Calculated properties

IrPdSi<sub>2</sub> [P4/mmm, tetragonal] was studied in DFT (PBEsol) (remark: without LO-TO splitting), where its highest phonon wavenumber at q = 0 (without LO–TO splitting) equals 372 cm⁻¹. Ba3O2(O2) [Imm2] was studied in DFT (r2SCAN) (remark: without LO-TO splitting), where its highest phonon wavenumber at q = 0 (without LO–TO splitting) equals 946 cm⁻¹. MgAgAs-type LuNiSb was studied in DFT (PBEsol) (remark: without LO-TO splitting), where its highest phonon wavenumber at q = 0 (without LO–TO splitting) equals 196 cm⁻¹. Experiment gives MgS (Fm-3m) a highest zone-centre phonon of 240 cm⁻¹ (infrared spectroscopy). NiAs-type MgS [P63/mmc] was studied in DFT (PBEsol) (remark: without LO-TO splitting), where its highest phonon wavenumber at q = 0 (without LO–TO splitting) equals 410 cm⁻¹. Within DFT (PBEsol), NiAs-type ScTe [P63/mmc] (remark: without LO-TO splitting) is found to have a highest phonon wavenumber at q = 0 (without LO–TO splitting) of 228 cm⁻¹. Within PBE+D3(BJ), W<sub>3</sub>ZrSe<sub>8</sub> [P-6m2, hexagonal] (remark: without LO-TO splitting) is found to have a highest phonon wavenumber at q = 0 (without LO–TO splitting) of 294 cm⁻¹. B2 RuGa [Pm-3m, cubic] (+2% biaxial strain in (110), no Poisson relaxation) was studied in PET-MAD-S 1.6 (machine-learned potential) (remark: without LO-TO splitting), where its highest phonon wavenumber at q = 0 (without LO–TO splitting) equals 202 cm⁻¹. Within DFT (PBEsol), HfCu<sub>2</sub>In [Fm-3m, cubic] (remark: without LO-TO splitting) is found to have a highest phonon wavenumber at q = 0 (without LO–TO splitting) of 176 cm⁻¹. Within DFT (PBEsol), rhombohedral YOF [R-3m, rhombohedral] (pressure: 2.5 GPa) (remark: without LO-TO splitting) is found to have a highest phonon wavenumber at q = 0 (without LO–TO splitting) of 493 cm⁻¹. LiSCN [Pnma, orthorhombic] was studied in r2SCAN+rVV10 (remark: without LO-TO splitting), where its highest phonon wavenumber at q = 0 (without LO–TO splitting) equals 2102 cm⁻¹. In experiments on IrO2 (rutile, P42/mnm) at ambient pressure, the highest zone-centre phonon is 752 cm⁻¹ (A1g, highest of Raman-active modes only, Raman scattering). Within PET-OMAD-S (machine-learned potential), rutile-type IrO<sub>2</sub> (pressure: 12 GPa) (remark: without LO-TO splitting) is found to have a highest phonon wavenumber at q = 0 (without LO–TO splitting) of 840 cm⁻¹. Measurements on CdTe (F-43m) find a highest zone-centre phonon of 141 cm⁻¹ (Raman scattering). zinc blende CdTe [F-43m, cubic] was studied in DFT (PBE) (remark: without LO-TO splitting), where its highest phonon wavenumber at q = 0 (without LO–TO splitting) equals 130 cm⁻¹.